Simulation summary

| formula | space group | case | theory | remark | result | lab value |
|---|---|---|---|---|---|---|
| monolayer PdS2 on Ti(0001) | - | - | r2SCAN+rVV10 | the sheet didn't stay whole | work per unit area to rigidly separate the interface 7.402 J/m2; vertical distance between the monolayer and the surface 1.453 Å; WF of the contact 4.611 eV; change in vacuum level upon adsorption of the 2D material 0.785 eV | - |
| AgZnGaTe3 | Cm | F on Te's site, site 2a at 0.5 0 0.73, in the growth that favours it most | r2SCAN+rVV10 with HSE06 band edges | - | formation energy with the Fermi level at midgap 1.87 eV | - |
| potassium strontium cadmium telluride K2SrCd2Te4 | C2/m | - | mBEEF | doubtful | electron effective mass m* 0.31 m0 | - |
| magnesium palladium copper antimonide Mg2Pd4CuSb | R-3m | - | DFT (r2SCAN) | - | incompressibility 126 GPa | - |
| Br6GdSb | C2 | - | hybrid DFT (HSE06) | - | computed direct band gap 3.83 eV; computed E_gap with SO coupling 3.53 eV | - |
| double perovskite Ba2CaMoO6 | - | - | DFT (r2SCAN) | - | energy above the hull (EAH) 0.0 meV atom⁻¹; cohesive energy Ec 5.83 eV per atom; mass density 5.70 g/cm3 | - |
| intermetallic NiZn2Ga | P6_3/mmc | - | PET-OMat-S (machine-learned potential) | - | E_form -0.22 eV per atom | - |
| potassium chromium tin oxide KCrSnO4 | Pm | - | r2SCAN+SOC | - | magnetocrystalline anisotropy K 0.098 MJ/m³; magneto-crystalline anisotropy energy E_MCA 0.063 meV per magnetic atom | - |
| NaNdO8S2 | P-1 | T = 300 K | DFT (r2SCAN) | - | frequency at 50% cumulative lattice thermal conductivity for 100 nm grains 54 1/cm; frequency at 90% cumulative lattice thermal conductivity for 100 nm grains 182 1/cm | - |
| intermetallic LaFe | R-3m | - | r2SCAN+rVV10 | - | mean atoms-in-molecules (AIM) basin volume for La 28.7 Å3; mean atoms-in-molecules (AIM) basin volume for Fe 20.0 Å3 | - |
| alpha-Mg2V2O7 | P21/c | interstitial Mg | r2SCAN with HSE06 band edges | further charges may be stable | number of singly occupied orbitals in the +2 charge state 0.00; number of singly occupied orbitals in the +1 charge state 1; number of singly occupied orbitals in the 0 charge state 2 | - |
| O3PRb3S | R3c | - | DFT (r2SCAN) | - | me* in the ab plane 0.47 m0; electron effective mass along c 0.39 m0 | - |
| intermetallic SrCuAl | P4/nmm | - | DFT (r2SCAN) | - | magnitude of the Cu quadrupole coupling constant 5.27 MHz; max. NQR freq. (Cu) 2.63 MHz; electric field gradient Vzz at Al -0.57 ×10²¹ V/m²; asymmetry parameter η of the Al EFG tensor 0.00; magnitude of the Al quadrupole coupling constant 2.03 MHz; max. NQR freq. (Al) 0.608 MHz | - |
| iron vanadium oxide FeVO3 | P2_1/c | - | r2SCAN+U shifted to the HSE06 gap | - | computed excess of the optical onset over the energy gap 0.07 eV; photon energy at which the direct absorption coefficient reaches 10 μm⁻¹ 2.18 eV; optical absorption coefficient for vertical transitions at a wavelength of 589 nm 4.5 per μm; maximum theoretical PV efficiency for a 0.5-micrometer-thick absorber (direct absorption only) 21.0 % | - |
| BaZn(BO3)F | P-6 | - | hybrid DFT (HSE06) | - | computed Eg 5.47 eV | optical gap 5.56 eV (UV cut-off) |
| C6H5CuN4O2S | P2_1/c | - | r2SCAN+rVV10 | - | incompressibility 20 GPa | - |